Al6Dy2PtSi4 [R-3m] was studied in DFT-r2SCAN (remark: 4f levels left out), where its E above hull equals 0.0 meV atom⁻¹, its N(E$_F$) equals 0.21 per eV per atom, its γ$_{bare}$ equals 6.5 mJ/(mol K²), its mass density equals 5.24 g/cm³ and its formation energy per atom including spin-orbit coupling equals -0.575 eV atom⁻¹. Hf3Ru4Zn [P4/mmm] was studied in DFT-r2SCAN, where its E above hull equals 20 meV atom⁻¹, its E$_{coh}$ per atom equals 6.38 eV atom⁻¹, its N(E$_F$) equals 0.41 per eV per atom, its γ$_{bare}$ equals 7.76 mJ/(mol K²), its mass density equals 13.06 g/cm³ and its formation energy per atom including spin-orbit coupling equals -0.664 eV atom⁻¹. Ni$_2$LaGe$_2$ [I4/mmm, No. 139] was studied in DFT-r2SCAN, where its E above hull equals 0.0 meV atom⁻¹, its E$_{coh}$ per atom equals 4.90 eV atom⁻¹, its N(E$_F$) equals 0.79 per eV per atom, its γ$_{bare}$ equals 9.35 mJ/(mol K²) and its mass density equals 7.70 g/cm³. Experimentally, it has a Sommerfeld coefficient of 12.4 mJ/(mol K²) (from 2.93 to 6.41 K, from the heat capacity, on a polycrystal). Within DFT-r2SCAN, GaTaTiC [P-6m2, No. 187] is found to have an E above hull of 0.0 meV atom⁻¹, an E$_{coh}$ per atom of 6.54 eV atom⁻¹, a N(E$_F$) of 0.29 per eV per atom, a γ$_{bare}$ of 2.76 mJ/(mol K²), a mass density of 9.33 g/cm³ and a formation energy per atom including spin-orbit coupling of -0.764 eV atom⁻¹. AlFe$_6$Nb$_5$ [Immm, No. 71] was studied in DFT-r2SCAN, where its E above hull equals 102 meV atom⁻¹, its E$_{coh}$ per atom equals 5.33 eV atom⁻¹, its N(E$_F$) equals 0.71 per eV per atom, its γ$_{bare}$ equals 20.0 mJ/(mol K²) and its mass density equals 8.09 g/cm³. Within DFT-r2SCAN, Pt$_3$CoY$_2$Si$_4$ [P-4m2, No. 115] is found to have an E above hull of 0.0 meV atom⁻¹, an E$_{coh}$ per atom of 5.94 eV atom⁻¹, a N(E$_F$) of 0.38 per eV per atom, a γ$_{bare}$ of 9.0 mJ/(mol K²), a mass density of 9.32 g/cm³ and a formation energy per atom including spin-orbit coupling of -1.074 eV atom⁻¹. ZrMnCsSe$_3$ [Cmcm, No. 63] was studied in r2SCAN+rVV10, where its E above hull equals 20 meV atom⁻¹, its E$_{coh}$ per atom equals 4.47 eV atom⁻¹, its N(E$_F$) equals 0.29 per eV per atom, its γ$_{bare}$ equals 4.02 mJ/(mol K²) and its mass density equals 5.21 g/cm³. Within DFT-r2SCAN, Pt$_5$P$_2$ [C2/c, No. 15] is found to have an E above hull of 0.0 meV atom⁻¹, an E$_{coh}$ per atom of 5.47 eV atom⁻¹, a N(E$_F$) of 0.40 per eV per atom, a γ$_{bare}$ of 6.51 mJ/(mol K²), a mass density of 15.91 g/cm³ and a formation energy per atom including spin-orbit coupling of -0.413 eV atom⁻¹. Within DFT-r2SCAN, Pt$_2$MgCaP$_2$ [Pmc2$_1$, No. 26] is found to have an E above hull of 2 meV atom⁻¹, an E$_{coh}$ per atom of 4.73 eV atom⁻¹, a N(E$_F$) of 0.16 per eV per atom, a γ$_{bare}$ of 2.34 mJ/(mol K²), a mass density of 7.82 g/cm³ and a formation energy per atom including spin-orbit coupling of -1.060 eV atom⁻¹. Within DFT-r2SCAN, Ta$_3$Ti$_3$Sb$_2$ [R32, No. 155] is found to have an E above hull of 83 meV atom⁻¹, an E$_{coh}$ per atom of 5.66 eV atom⁻¹, a N(E$_F$) of 1.12 per eV per atom, a γ$_{bare}$ of 21.12 mJ/(mol K²), a mass density of 10.78 g/cm³ and a formation energy per atom including spin-orbit coupling of -0.287 eV atom⁻¹. Within DFT-r2SCAN, Sn$_2$CuMgSr [I-4m2, No. 119] is found to have an E above hull of 47 meV atom⁻¹, an E$_{coh}$ per atom of 3.18 eV atom⁻¹, a N(E$_F$) of 0.22 per eV per atom, a γ$_{bare}$ of 2.60 mJ/(mol K²), a mass density of 5.49 g/cm³ and a formation energy per atom including spin-orbit coupling of -0.401 eV atom⁻¹. Within r2SCAN+U, Bi$_4$CoFe$_3$O$_{24}$As$_4$ [P-1, No. 2] is found to have an E above hull of 133 meV atom⁻¹, a N(E$_F$) of 0.13 per eV per atom, a γ$_{bare}$ of 10.8 mJ/(mol K²), a mass density of 6.25 g/cm³ and a formation energy per atom including spin-orbit coupling of -1.270 eV atom⁻¹.